First-principles data

Al2VO4(PO4) (C2, monoclinic) | r2SCAN | volume per atom: 16 Å³ per atom
B2 ZnY (Pm-3m) | PBE | volume per atom: 23 Å³ per atom; vs expt.: volume = 22.90 Å³/atom (diffraction)